Simulation summary

DFT-PBEsol predicts that MgCdZn2TeS3 (Cm) has a computed band gap of 1.11 eV. vdW-DF predicts that Sc2NiGa (P4/mmm, no. 123) has a density of states within about 0.4 eV of the Fermi level of 0.658 states/eV per atom. r2SCAN+SOC gives valence-band holes in Hg(NO3)(OH) (P2_1/c, no. 14) (remark: The holes are so heavy that they may hop rather than move in bands, which the calculation assumes) a Seebeck coefficient at 300 K (doping 1e+18 per cm³) of 764 μV/K, a Seebeck coefficient at 300 K (doping 1e+19 per cm³) of 566 μV/K, a Seebeck coefficient at 300 K (doping 1e+20 per cm³) of 368 μV/K and a Seebeck coefficient at 300 K (doping 1e+21 per cm³) of 176 μV/K. DFT-r2SCAN predicts that HfTiAgAu (P4mm) has a volume of 18.2 Å³ per atom. r2SCAN+rVV10 gives ICl3 (P-1, no. 2) a distance to the next valence band of 0.44 eV. DFT-r2SCAN gives Ba2Sr3Ga5Sn (P-6m2, no. 187) a colour CIELAB (L*) of 78, a colour CIELAB (a*) of -5, a colour CIELAB (b*) of 5 and a colour CIELAB (C*) of 7. DFT-r2SCAN gives a neutral O interstitial in Ga5P4Sb (I-4) (30-atom cell, from the pure elements) a formation energy of -1.51 eV. r2SCAN+rVV10 predicts that Pb2Bi2Se2S3 (P-3m1, no. 164) has a field gradient Vzz (Se) of -3.85 ×10²¹ V/m² and a field gradient's asymmetry (Se) of 0.00. vdW-DF-cx gives Hg3Te2I2 (I2_13, no. 199) a volume of 33.4 Å³ per atom. In experiments on Hg3Te2I2 (C2/c), the volume is 34.77 Å³/atom (diffraction). r2SCAN shifted to the HSE06 gap predicts that Sr3P3N7 (P2/c) has a refractive index at long wavelengths of 2.04, an electronic permittivity of 4.14, a refractive index at 589 nm of 2.08, a birefringence at long wavelengths of 0.050, a birefringence at 589 nm of 0.056 and a Abbe number of 35. DFT-r2SCAN predicts that YCuAl (Pnma, no. 62) has a field gradient Vzz (Al) of 1.47 ×10²¹ V/m², a field gradient's asymmetry (Al) of 0.20, a quadrupole coupling size (Al) of 5.22 MHz and a highest NQR line (Al) of 1.55 MHz. DFT-r2SCAN gives Pd2Si (P-62m, no. 189) a mean interband ε2 from 800 to 2500 nm of 19. PET-OMat-S (machine-learned potential) predicts that CaLa2Ir (R3m, no. 160) (2 GPa) has a lowest optical phonon at the zone centre (negative if imaginary) of 65.07 cm⁻¹. DFT-r2SCAN predicts that VIrGe (F-43m) has a bulk over shear modulus of 2.77, a longitudinal sound speed of 5.31 km/s, a transverse sound speed of 2.62 km/s, a mean sound speed of 2.94 km/s, a Debye temperature of 346 K and a minimum lattice thermal conductivity of 0.92 W/(m K). DFT-r2SCAN predicts that Sr2YBiCu2O7 (Ima2) has a bulk over shear modulus of 1.93, a longitudinal sound speed of 5.40 km/s, a transverse sound speed of 2.99 km/s, a mean sound speed of 3.33 km/s, a Debye temperature of 413 K and a minimum lattice thermal conductivity of 1.1 W/(m K). r2SCAN with HSE06 band edges gives crystalline ReW on a ZrO2 substrate, interfacial oxygen 4.5 nm⁻² (remark: a learned potential made the glass; doubtful) a hole barrier of 3.522 eV. HSE06+D3(BJ) gives C5H5ClIAs (P2_1/m, no. 11) (remark: doubtful: it includes the strain energy of another functional's geometry) a formation energy of 0.06 eV per atom. DFT-r2SCAN predicts that CaMg4Zn (Pmma, no. 51) has a field gradient Vzz (Ca) of 1.52 ×10²¹ V/m², a field gradient's asymmetry (Ca) of 0.52, a quadrupole coupling size (Ca) of 1.50 MHz, a highest NQR line (Ca) of 0.313 MHz, a field gradient Vzz (Zn) of -1.11 ×10²¹ V/m² and a field gradient's asymmetry (Zn) of 0.78. DFT-r2SCAN gives cubic Laves phase NbBe2 (110) (terminated by a half layer of Be over NbBe) a surface energy of 2.69 J/m². r2SCAN+rVV10 gives R-3m NaHoS2(10-14) with a P2_1/c Ba2TiO4(001) overlayer a work of separation of 1.00 J/m², a shortest distance across of 2.23 Å and an interface dipole of -2.06 eV. DFT-r2SCAN predicts that TiTaMo4 (Cmmm) has a field gradient Vzz (Ti) of 0.57 ×10²¹ V/m², a field gradient's asymmetry (Ti) of 0.53, a quadrupole coupling size (Ti) of 3.38 MHz and a highest NQR line (Ti) of 0.704 MHz. r2SCAN+rVV10 with HSE06 band edges gives the I-42d CuAlS2(110)/F-43m BeSe(110) heterojunction a valence offset (film less substrate) of 0.0805 eV. DFT-r2SCAN gives NbIr5 (Cmmm, no. 65) (remark: metallic, and in good metals electrons carry most of the heat) a bulk over shear modulus of 1.64, a longitudinal sound speed of 5.60 km/s, a transverse sound speed of 3.25 km/s, a mean sound speed of 3.60 km/s, a Debye temperature of 438 K and a minimum lattice thermal conductivity of 1.1 W/(m K). DFT-HSE06 predicts that B on N's site next to Be on B's site in h-BN (P63/mmc) (remark: shallow levels aren't counted) has a lowest stable charge of -2 e. r2SCAN+rVV10 with HSE06 band edges gives F-43m GaSb(110) on R-3m SrCN2(11-20) a valence offset (film less substrate) of 2.54 eV and a conduction offset (film less substrate) of -1.25 eV. r2SCAN with HSE06 band edges gives silicon on the arsenic site in ZnAs2 (P4_32_12, no. 96) (crystallographic site 8b, atomic coordinates (0.17, 0.69, 0.45)) a zero phonon line (electron capture at charge 0) of 1.30 eV, a relaxation energy (electron capture at charge 0) of 0.10 eV, a mean phonon energy (electron capture at charge 0) of 31 meV, a lower bound on the Huang Rhys factor (electron capture at charge 0) of 3.4, a classical barrier to nonradiative capture (electron capture at charge 0) of 3.43 eV and an emission peak if radiative (electron capture at charge 0) of 1.19 eV. DFT-HSE06 predicts that CdSe (P6_3/m, no. 176) has a computed least direct gap of 1.80 eV and a computed band gap with spin-orbit coupling of 1.73 eV. As measured, CdSe (P63mc) has a band gap of 1.74 eV (300 K). As measured, CdSe (hexagonal (α)) has a band gap of 1.7 eV (direct). r2SCAN+rVV10 gives Ba2Pd2Ga (R-3m, no. 166) a states at the Fermi level per eV per atom of its element (Ba 5d) of 0.65, a states at the Fermi level per eV per atom of its element (Pd 4d) of 0.16, a states at the Fermi level per eV per atom of its element (Ga 4s) of 0.058 and a states at the Fermi level per eV per atom of its element (Ga 4p) of 0.63. r2SCAN+SOC gives valence-band holes in Ag2SnTeSe2 (Cmc2_1, no. 36) (remark: The undoped crystal's own electrons and holes change the coefficient by 10 μV/K or more up to 10¹⁸ per cm³ at 300 K, up to 10¹⁹ at 600 K and up to 10²⁰ at 900 K, and the second set's often at heavier doping and lower temperature too. Those values, of which some even have their sign reversed, hang on the gap, and on giving electrons and holes the same relaxation time. r2SCAN usually makes a gap too narrow. HSE06 gives these bands a gap of 0.63 eV) a highest power factor over relaxation time (300 K) of 6.7 ×10¹⁰ W/(m K² s), a highest power factor over relaxation time (600 K) of 20 ×10¹⁰ W/(m K² s) and a highest power factor over relaxation time (900 K) of 33 ×10¹⁰ W/(m K² s). r2SCAN with HSE06's shift predicts that amorphous Ge22S63Te15 (remark: a learned potential made the glass) has a refractive index at 1550 nm of 2.315. r2SCAN+U predicts that Ni6PdO8 (Fm-3m, no. 225) has an energy above hull of 1 meV/atom and a density of 6.60 g/cm³. r2SCAN with HSE06 band edges predicts that S on Al's site in Ag2Al2TeS3 (C2) (in the growth that favours it most) has a formation energy with Fermi level in mid gap of 3.55 eV.